Computed values

L10 PdAu (P4/mmm) was studied in PET-OMAD-S (machine-learned potential), where its cell volume per atom equals 15.7 A^3/atom.
Within r²SCAN, PbSr2Na2O5 (Cm) is found to have a mass density of 5.68 g/cm^3, an energy above the convex hull of competing phases of 42 meV per atom and a crystal binding energy relative to isolated atoms of 4.32 eV per atom.
Within r²SCAN, Eu2Ga3Ge (P6/mmm) is found to have a mass density of 6.92 g/cm^3, an energy above the convex hull of competing phases of -13 meV per atom, a crystal binding energy relative to isolated atoms of 3.48 eV per atom and a total density of states (TDOS) at EF of 0.58 per eV per atom.
Within HSEsol, Lu2TlFrSe4 (P-6m2) is found to have a cell volume per atom of 29.0 A^3/atom.
SnPbRb2Br6 (Fm-3m) was studied in r2SCAN+rVV10, where its mass density equals 4.12 g/cm^3, its energy above the convex hull of competing phases equals 81 meV per atom and its crystal binding energy relative to isolated atoms equals 3.03 eV per atom.
Within PBEsol, B2 YMg (Pm-3m) (+2.4% uniaxial strain along [110]) is found to have a DOS within ~0.2 eV of EF of 1.240 states/eV per atom, a mean magnitude of the group velocity on the Fermi surface of 2.859 10⁵ m/s, an intraband plasma frequency ωp (isotropic average) of 3.764 eV, a direction-averaged ρλ of 11.65 10⁻¹⁶ Ω m², a strain-induced change in total energy of 2.885 meV per atom and an applied uniaxial stress (σ > 0 for tension) of 1.425 GPa.
PdMnAs (Pnma) was studied in r²SCAN, where its mass density equals 8.16 g/cm^3, its energy above the convex hull of competing phases equals 30 meV per atom, its crystal binding energy relative to isolated atoms equals 3.83 eV per atom and its total density of states (TDOS) at EF equals 0.25 per eV per atom.
AuKI2 (I4/mcm) was studied in r2SCAN+rVV10, where its mass density equals 5.37 g/cm^3, its energy above the convex hull of competing phases equals 55 meV per atom and its crystal binding energy relative to isolated atoms equals 2.73 eV per atom.
Within r2SCAN+rVV10, AuNa2KO2 (Pnnm) is found to have a modulus of rigidity (G) of 22 GPa and a Young's modulus (Y) of 55 GPa.
Within PBE, the WC–HfO2–SiO2 trilayer (HfO2 thickness 2.6 nm, SiO2 thickness 0.5 nm, cap-plane Y count 1, O-plane C count 1) is found to have a W_sep of 5.96 J m-2.
In the lab, AlSb (F-43m) shows an electron mobility of 200 cm²/(V s) (295 K, Hall mobility) and a hole mobility of 420 cm²/(V s) (ZnS type). AlSb was studied in PBEsol on HSE06 bands + spin-orbit coupling, where its electron mobility (directional average, 300 K) equals 342.0 cm2/V·s, its electron mobility along the stress direction at 300 K equals 342.0 cm2/V·s, its average electron mobility perpendicular to the stress at 300 K equals 342.0 cm2/V·s, its direction-averaged hole drift mobility at 300 K equals 463.7 cm2/V·s, its 300 K mobility of holes in the loading direction equals 463.7 cm2/V·s and its average hole mobility perpendicular to the stress at 300 K equals 463.7 cm2/V·s.
Ir5Lu6Li25 (P4/mmm) was studied in r²SCAN, where its cell volume per atom equals 20.6 A^3/atom.